First-principles data

According to vdW-DF-C09, InTe [Fm-3m] (-3% biaxial strain in the (111) plane, other dimensions held) has a mean density of states in a window of roughly ±0.2 eV centred on E_F of 0.428 states/eV per atom, a Fermi velocity averaged over the Fermi surface of 10.65 10⁵ m/s and an average in-plane stress (tensile positive) of -3.608 GPa. According to WC, hcp Zn [P63/mmc] has a mean density of states in a window of roughly ±0.2 eV centred on E_F of 0.181 states/eV per atom, a Fermi velocity averaged over the Fermi surface of 14.61 10⁵ m/s, a direction-averaged Drude plasma frequency of 9.231 eV, an ω_p (basal plane) of 8.558 eV, an intraband plasma frequency ω_p (E ∥ c) of 10.45 eV and a direction-averaged resistivity scaling figure of merit (ρ_0λ) of 9.190 10⁻¹⁶ Ω m². In experiments on it, the plasma energy is 10 eV and the plasma energy is 10.01 eV. At the DFT-PBEsol level, Ti2In [I4/mmm, #139] shows a mean density of states in a window of roughly ±0.2 eV centred on E_F of 1.133 states/eV per atom, a Fermi velocity averaged over the Fermi surface of 2.538 10⁵ m/s, a C11 of 211.2 GPa, a C12 of 23.45 GPa, a C13 of 80.59 GPa and a C33 of 168.1 GPa. At the BLYP+SOC level, TiCu [P4/nmm, #129] (same cell size and shape as TiAu) shows a mean density of states in a window of roughly ±0.2 eV centred on E_F of 0.720 states/eV per atom and a Fermi velocity averaged over the Fermi surface of 3.187 10⁵ m/s. At the DFT-PBEsol level, Hf2VN3 [P-3m1] (remark: doubtful) shows a mean density of states in a window of roughly ±0.2 eV centred on E_F of 0.482 states/eV per atom, an arithmetic mean of the Voigt and Reuss shear moduli of 168.7 GPa, a Hill-averaged Young's modulus of 423.0 GPa, a C11 of 488.2 GPa, a C12 of 154.0 GPa and a C13 of 208.3 GPa. According to DFT (r2SCAN), body-centered tetragonal In ((001) plane strained biaxially by +1.5%, remaining dimensions unchanged) has a mean density of states in a window of roughly ±0.2 eV centred on E_F of 0.442 states/eV per atom, a Fermi velocity averaged over the Fermi surface of 15.40 10⁵ m/s, a direction-averaged Drude plasma frequency of 10.58 eV, an ω_p (basal plane) of 10.77 eV, an intraband plasma frequency ω_p (E ∥ c) of 10.19 eV and a direction-averaged resistivity scaling figure of merit (ρ_0λ) of 7.303 10⁻¹⁶ Ω m². In experiments on unstrained In (I4/mmm), the plasma energy is 10.9 eV (unrestricted Drude plus two-Lorentz fit). At the DFT-PBE level, the NiAs-type PtSb (10-10) surface [P6_3/mmc, #194] (3.7 Å slab) shows a mean density of states in a window of roughly ±0.2 eV centred on E_F of 0.935 states/eV per atom. According to DFT (LDA), HfTaCN [P4/mmm, #123] has a mean density of states in a window of roughly ±0.2 eV centred on E_F of 0.314 states/eV per atom and a Fermi velocity averaged over the Fermi surface of 9.040 10⁵ m/s.